DFT results

We ran r2SCAN+rVV10 on C12H26Br2CaN6O8 (space group P-1) and found that its volume is 9.7 Å^3/atom. Experimentally, C12H26Br2CaN6O8 (P-1) has a volume of 10.20 Å³/atom (295 K, diffraction). We ran HSEsol on PbLa2Se4 (space group I-42d) and found that its volume is 26.2 Å^3/atom. We ran r2SCAN meta-GGA on NiAl2ZrN4 (space group P3m1) and found that its volume is 10.6 Å^3/atom. When Sn4PSe3 (space group I4/mmm) is calculated with r2SCAN+rVV10, the volume is 25.3 Å^3/atom. We ran HISS on WMoIrCo (space group Pmmm) (+1.2% biaxial strain in the (001) plane) and found that its volume is 13.8 Å^3/atom. When NaBiSb (space group P-6m2) is calculated with r2SCAN+rVV10, the volume is 28.9 Å^3/atom. We ran HSE06+D3(BJ) on Ca6SO2I6 (space group P-31m) and found that its volume is 27.1 Å^3/atom. We ran BEEF-vdW on calcite (CaCO3) and found that its volume is 12.9 Å^3/atom. In experiments on it, the volume is 12.27 Å³/atom (diffraction). We ran r2SCAN meta-GGA on Mn3Fe3Co2Ni4 (space group P4mm) and found that its volume is 11.9 Å^3/atom. When Ti2Pd4Ni2B (space group I4/mmm) is calculated with HSE06 hybrid DFT (remark: doubtful), the volume is 13.5 Å^3/atom. We ran r2SCAN meta-GGA on ordered Hg0.25Cd0.75Se0.75Te0.25 (space group P3m1) and found that its volume is 30.5 Å^3/atom. When CsKCuBr4 (space group P2_1/m) is calculated with r2SCAN+U+rVV10, the volume is 33.1 Å^3/atom. When Ga4VO8 (space group C2/m) is calculated with HSE06 hybrid DFT, the volume is 11.0 Å^3/atom. When Ti2O (space group P4_2/mnm) is calculated with r2SCAN meta-GGA, the volume is 12.2 Å^3/atom. We ran HSE06+D3 on ordered Hg0.5Cd0.5Te (space group R3m) and found that its volume is 33.4 Å^3/atom. We ran r2SCAN meta-GGA on TiV (space group P4/nmm) and found that its volume is 15.8 Å^3/atom.